DFT results

tetragonal LaMgCoGa2 (P4/mmm) by r2SCAN => energy above hull 147 meV/atom, cohesive energy 3.57 eV/atom, states at Fermi level 0.16 per eV per atom, unenhanced Sommerfeld coefficient 1.95 mJ/(mol K²), density 5.99 g/cm³
Sc8As3PSe4 (R-3m) by r2SCAN => energy above hull 9 meV/atom, cohesive energy 5.18 eV/atom, states at Fermi level 0.42 per eV per atom, unenhanced Sommerfeld coefficient 15.8 mJ/(mol K²), density 4.76 g/cm³
tetragonal ScZr2Zn3 (P4/mmm) by r2SCAN => energy above hull 8 meV/atom, cohesive energy 3.65 eV/atom, states at Fermi level 0.70 per eV per atom, unenhanced Sommerfeld coefficient 9.96 mJ/(mol K²), density 6.39 g/cm³
rhombohedral Zr2IrNi3 (R-3m) by PBEsol+DMFT => electronic heat capacity coefficient γ 12.852 mJ/(mol K²)
molybdenum (Mo) by LDA => mean linear thermal expansion coefficient at 300 K 4.804 10⁻⁶/K, mean Grüneisen parameter at 300 K 1.621, heat capacity at constant pressure at 300 K 23.75 J/(mol K), entropy at 298.15 K 28.59 J/(mol K) [experiment: linear thermal expansion coefficient 4.8 10⁻⁶/K (bcc, 273 to 373 K), Grüneisen parameter 1.57 (293 K, from expansion), heat capacity 23.9 J/(mol K) (standard conditions), standard entropy 28.7 J/(mol K) (298.15 K, evaluated compilation)]
rhombohedral vanadium disulfide (VS2) (R3m), -1.2% uniaxial strain along [1-100] by PBEsol+DMFT => electronic heat capacity coefficient γ 10.971 mJ/(mol K²)
rhombohedral SbNiH6 (R-3), at 3 GPa by PBEsol+DMFT => electronic heat capacity coefficient γ 2.952 mJ/(mol K²)
monoclinic Ti4Mo2C3As3 (C2/c) by r2SCAN => energy above hull 0.0 meV/atom, cohesive energy 5.92 eV/atom, states at Fermi level 0.32 per eV per atom, unenhanced Sommerfeld coefficient 9.1 mJ/(mol K²), density 6.75 g/cm³
Ge0.15As0.27Te0.15Se0.43 glass by r²SCAN+rVV10 (remark: a learned potential made the glass) => vibrational entropy at 300 K 5.02 k_B per atom, zero-point energy 26.3 meV/atom
tetragonal Ta3W2Fe (P4/mmm) by r2SCAN => energy above hull 39 meV/atom, cohesive energy 7.48 eV/atom, states at Fermi level 0.51 per eV per atom, unenhanced Sommerfeld coefficient 7.26 mJ/(mol K²), density 16.63 g/cm³, formation energy with spin-orbit coupling -0.066 eV/atom
Ti2Cr2CN3 (R-3m), (11-20) surface, 7.4 Å film by PBEsol+DMFT => electronic heat capacity coefficient γ 16.016 mJ/(mol K²)
orthorhombic thorium diarsenide (ThAs2) (Pnma) by r2SCAN => energy above hull 0.0 meV/atom, cohesive energy 5.12 eV/atom, states at Fermi level 0.06 per eV per atom, unenhanced Sommerfeld coefficient 0.39 mJ/(mol K²), density 8.71 g/cm³, formation energy with spin-orbit coupling -1.224 eV/atom
orthorhombic V14WAl (Cmmm) by r2SCAN => energy above hull 26 meV/atom, cohesive energy 4.87 eV/atom, states at Fermi level 1.00 per eV per atom, unenhanced Sommerfeld coefficient 37.8 mJ/(mol K²), density 7.01 g/cm³, formation energy with spin-orbit coupling -0.060 eV/atom
hexagonal RuGa2Al6 (P-62m) by r2SCAN => energy above hull 68 meV/atom, cohesive energy 3.93 eV/atom, states at Fermi level 0.22 per eV per atom, unenhanced Sommerfeld coefficient 4.77 mJ/(mol K²), density 4.70 g/cm³
BeAl2SiN4 (Pc) by a learned potential, quasi-harmonic to first order, at constant pressure, on a structure that the potential relaxed and DFT didn't => heat capacity at constant pressure at 300 K by a learned potential 111.2 J/(mol K)
tetragonal CoMgGe (P4/nmm), on the lattice of CoGaGe by PBEsol+DMFT => electronic heat capacity coefficient γ 6.594 mJ/(mol K²)
LaPo2 (P4/nmm) by r²SCAN+rVV10 => energy above hull 0.0 meV/atom, cohesive energy 4.41 eV/atom, states at Fermi level 0.19 per eV per atom, unenhanced Sommerfeld coefficient 1.35 mJ/(mol K²), density 8.91 g/cm³, formation energy with spin-orbit coupling -1.275 eV/atom
tetragonal Cu2MgGeTe4 (I-42m) by r²SCAN+rVV10 => isochoric heat capacity (50 K) 80.8 J/(mol K), isochoric heat capacity (100 K) 142.4 J/(mol K), isochoric heat capacity (200 K) 180.8 J/(mol K), isochoric heat capacity (298 K) 190.4 J/(mol K), isochoric heat capacity (600 K) 197.6 J/(mol K), isochoric heat capacity (1000 K) 198.4 J/(mol K)
tetragonal Pt4NiCu3 (P4/mmm) by PBEsol+DMFT => electronic heat capacity coefficient γ 35.768 mJ/(mol K²)
tetragonal Ti2CO (P4/mmm) by PBEsol+DMFT => electronic heat capacity coefficient γ 5.328 mJ/(mol K²)
orthorhombic V6MoGe (Cmmm) by r2SCAN => energy above hull 41 meV/atom, cohesive energy 4.89 eV/atom, states at Fermi level 0.87 per eV per atom, unenhanced Sommerfeld coefficient 16.48 mJ/(mol K²), density 7.27 g/cm³
CoB (Pnma), +1.5% biaxial strain in the (010) plane by PBEsol+DMFT => electronic heat capacity coefficient γ 0.948 mJ/(mol K²) [experiment: unstrained CoB (Pnma): Sommerfeld coefficient 0.66 mJ/(mol K²)]
PbO–Bi2O3–SiO2 glass (57.7 mol% PbO, 19.4 mol% Bi2O3, 22.9 mol% SiO2) by r²SCAN+rVV10 (remark: a learned potential made the glass; the cells have voids) => vibrational entropy at 300 K 3.48 k_B per atom, zero-point energy 57.3 meV/atom
trigonal Rh5Co (P-3m1) by PBEsol+DMFT => electronic heat capacity coefficient γ 36.024 mJ/(mol K²)